Calculated properties

- Ag3VO4 (space group I-42m): r2SCAN+U density 6.00 g/cm³, energy above competing phases 36 meV/atom
- Hg2WTe2O8 (space group P-1): HSE06 volume 20.5 Å³/atom
- Zr2Si (space group I4/mcm): PBEsol phonon-limited resistivity at 300 K 19.6 μΩ cm; vs experiment: resistivity 49.4 μΩ cm (tetragonal)
- GaSb grown in a hydrogen ambient (10^−1 bar, 700 °C, anion share 1) with Zn at a doping level of 10^20.37 cm⁻³ and given a post-growth anneal at 400 °C: VASP (PBEsol with hybrid band edges) (remark: in holes, at the solubility limit) log10 of the doping limit per cm³ 20.49
- Mg2ZnCl6 (space group P-31m): r2SCAN+rVV10 energy of formation -1.95 eV/atom
- ReSeS (space group F-43m): r2SCAN (remark: without LO-TO splitting) top optical phonon 473 cm-1
- LaC6 (space group R-3m): r2SCAN volume 11.2 Å³/atom
- C15 CaAl2 (space group Fd-3m): PET-OMAD-S (machine-learned potential) volume 20.9 Å³/atom; vs experiment: volume 21.49 Å³/atom (diffraction)
- KCdI3 (space group Cmcm), temperature: 300: self-consistent phonons (a learned potential corrected by PBEsol, on DFT's structure as the potential relaxed it when warm) lowest static frequency in the superlattice at 300 K by SCPH in a potential corrected to PBEsol 17 cm⁻¹, static frequency of the softest mode that doubles the cell at 300 K by SCPH in a potential corrected to PBEsol 17 cm⁻¹, static frequency of the lowest optical mode at Γ at 300 K by SCPH in a potential corrected to PBEsol 28 cm⁻¹, anharmonicity σ at 300 K by SCPH as relaxed by a learned potential corrected to PBEsol 0.43, volume at 300 K by SCPH in a potential corrected to PBEsol 37.07 Å³ per atom, vibrational free energy at 300 K by SCPH in a potential corrected to PBEsol -87.6 meV per atom
- TiWCuNi (space group F-43m), on the lattice of TiWMoNi: PBEsol mean distance to the nearest neighbour 2.646 Å, mean distance from the Cu site to its 8 nearest neighbours 2.646 Å
- MnS (space group P63/mmc), transition: Néel: PBE force theorem Curie-Weiss temperature by the force theorem -1630 K, magnon bandwidth by the force theorem 155 meV, magnon speed by the force theorem 71.9 km/s; vs experiment: MnS (Fm-3m): Curie-Weiss temperature -528 K (fcc lattice of Mn ions)
- Hf2Tl2S (space group P-3m1): r2SCAN energy of formation -0.42 eV/atom
- Th5O8Te2 (space group I4/mmm): r2SCAN+rVV10 density 9.47 g/cm³, energy above competing phases 7 meV/atom, cohesive energy 7.69 eV/atom
- SrZn5 (space group P6/mmm): PBEsol density 6.441 g/cm³, mean distance to the nearest neighbour 2.700 Å, lattice constant a 5.434 Å, lattice constant c 4.179 Å, mean distance from the Zn site to its first shell of neighbours 2.648 Å; vs experiment: a = 5.549, c = 4.283 Å (D2d)
- K2(NO3)I (space group R32): r2SCAN density 2.47 g/cm³, energy above competing phases 31 meV/atom, cohesive energy 3.52 eV/atom
- Mg11Bi8 (space group P-3m1): r2SCAN+rVV10 shear modulus 8 GPa, Young's modulus 22 GPa